Q: What does r2SCAN give for doubly substituted CuAl<sub>2</sub> (Cu → Zn at 3 of 8 Cu sites, Al → Sb at 3 of 16 Al sites) (remark: it fails the test of stability)?
A: The relative volume of formation is -1.54 %, the formation energy relative to the pure elements is 0.0253 eV/atom and the reaction energy for formation from competing phases is 0.20 eV/atom.

Q: What does r2SCAN give for Ca8ZnSn2 (C2/m)?
A: The ΔE<sub>hull</sub> is 42 meV atom⁻¹, the cohesive energy E<sub>c</sub> is 2.66 eV/atom, the DOS at E<sub>F</sub> is 0.40 per eV per atom, the bare electronic specific heat coefficient γ is 10.4 mJ/(mol K²), the theoretical density is 2.89 g cm⁻³ and the formation energy per atom including spin-orbit coupling is -0.423 eV/atom.

Task: estimate the r2SCAN result for CoPd2Sn4 (R-3m).
Answer: ΔE<sub>hull</sub> 85 meV atom⁻¹, cohesive energy E<sub>c</sub> 3.91 eV/atom, DOS at E<sub>F</sub> 0.42 per eV per atom, bare electronic specific heat coefficient γ 7.00 mJ/(mol K²), theoretical density 8.73 g cm⁻³ and formation energy per atom including spin-orbit coupling -0.200 eV/atom

Q: What does r2SCAN give for LaCoGe<sub>2</sub> (#63)?
A: The phonon entropy S<sub>ph</sub>(50 K) is 14.4 J/(mol K), the phonon entropy S<sub>ph</sub>(100 K) is 50.0 J/(mol K), the phonon entropy S<sub>ph</sub>(200 K) is 106.0 J/(mol K), the phonon entropy S<sub>ph</sub>(298 K) is 142.8 J/(mol K), the phonon entropy S<sub>ph</sub>(600 K) is 210.8 J/(mol K) and the phonon entropy S<sub>ph</sub>(1000 K) is 261.6 J/(mol K).

When NiTiO3 (R-3) is measured, the standard entropy is 90.9 J/(mol K) (polycrystal, 298.15 K, heat-pulse calorimetry).
Task: estimate the r2SCAN+U result for NiTiO3 (R3c).
Answer: phonon entropy S<sub>ph</sub>(50 K) 2.0 J/(mol K), phonon entropy S<sub>ph</sub>(100 K) 14.0 J/(mol K), phonon entropy S<sub>ph</sub>(200 K) 49.5 J/(mol K), phonon entropy S<sub>ph</sub>(298 K) 83.0 J/(mol K), phonon entropy S<sub>ph</sub>(600 K) 157.0 J/(mol K) and phonon entropy S<sub>ph</sub>(1000 K) 218.0 J/(mol K)

Task: estimate the r2SCAN result for ScCoGe (#62).
Answer: ΔE<sub>hull</sub> 0.0 meV atom⁻¹, cohesive energy E<sub>c</sub> 4.90 eV/atom, DOS at E<sub>F</sub> 0.29 per eV per atom, bare electronic specific heat coefficient γ 2.07 mJ/(mol K²) and theoretical density 6.34 g cm⁻³

Q: What does PBEsol+DMFT give for 1T-titanium(IV) telluride (TiTe2)?
A: The electronic specific heat coefficient C<sub>el</sub>/T is 3.786 mJ/(mol K²).

Task: estimate the r2SCAN result for BaZn<sub>6</sub>Al<sub>2</sub> (#123).
Answer: ΔE<sub>hull</sub> 121 meV atom⁻¹, cohesive energy E<sub>c</sub> 2.12 eV/atom, DOS at E<sub>F</sub> 0.31 per eV per atom, bare electronic specific heat coefficient γ 6.66 mJ/(mol K²) and theoretical density 5.73 g cm⁻³

Task: estimate the r2SCAN result for Ni8RhPt2 (C2/m).
Answer: ΔE<sub>hull</sub> 18 meV atom⁻¹, cohesive energy E<sub>c</sub> 4.96 eV/atom, DOS at E<sub>F</sub> 1.10 per eV per atom, bare electronic specific heat coefficient γ 28.6 mJ/(mol K²), theoretical density 12.24 g cm⁻³ and formation energy per atom including spin-orbit coupling -0.046 eV/atom

Q: What does r2SCAN+U give for CaPu<sub>2</sub>F<sub>7</sub> (#166)?
A: The ΔE<sub>hull</sub> is 76 meV atom⁻¹, the DOS at E<sub>F</sub> is 0.87 per eV per atom, the bare electronic specific heat coefficient γ is 20.5 mJ/(mol K²), the theoretical density is 6.79 g cm⁻³ and the DOS(E<sub>F</sub>) (with SOC) is 0.78 per eV per atom.

Task: estimate the PBEsol+DMFT result for HfCoGe (P-62m).
Answer: electronic specific heat coefficient C<sub>el</sub>/T 9.510 mJ/(mol K²)

Q: What does r2SCAN give for Ti2VCu (P4/mmm)?
A: The ΔE<sub>hull</sub> is 38 meV atom⁻¹, the cohesive energy E<sub>c</sub> is 4.53 eV/atom, the DOS at E<sub>F</sub> is 0.75 per eV per atom, the bare electronic specific heat coefficient γ is 7.08 mJ/(mol K²) and the theoretical density is 5.77 g cm⁻³.

Task: estimate the PBEsol+DMFT result for MgY<sub>2</sub>Pd<sub>3</sub> (#123).
Answer: electronic specific heat coefficient C<sub>el</sub>/T 5.946 mJ/(mol K²)

Q: What does r2SCAN give for Zr<sub>6</sub>PdGe<sub>2</sub> (#189)?
A: The ΔE<sub>hull</sub> is 71 meV atom⁻¹, the cohesive energy E<sub>c</sub> is 5.74 eV/atom, the DOS at E<sub>F</sub> is 0.87 per eV per atom, the bare electronic specific heat coefficient γ is 18.36 mJ/(mol K²) and the theoretical density is 7.24 g cm⁻³.

Task: estimate the r2SCAN result for La2PtGa (P21/m).
Answer: ΔE<sub>hull</sub> 54 meV atom⁻¹, cohesive energy E<sub>c</sub> 5.02 eV/atom, DOS at E<sub>F</sub> 0.78 per eV per atom, bare electronic specific heat coefficient γ 7.36 mJ/(mol K²), theoretical density 8.40 g cm⁻³ and formation energy per atom including spin-orbit coupling -0.917 eV/atom

Task: estimate the r2SCAN+rVV10 result for Ba<sub>3</sub>Tl<sub>4</sub>Sb<sub>4</sub> (#71).
Answer: ΔE<sub>hull</sub> 5 meV atom⁻¹, cohesive energy E<sub>c</sub> 3.18 eV/atom, DOS at E<sub>F</sub> 0.18 per eV per atom, bare electronic specific heat coefficient γ 4.6 mJ/(mol K²), theoretical density 7.47 g cm⁻³ and formation energy per atom including spin-orbit coupling -0.703 eV/atom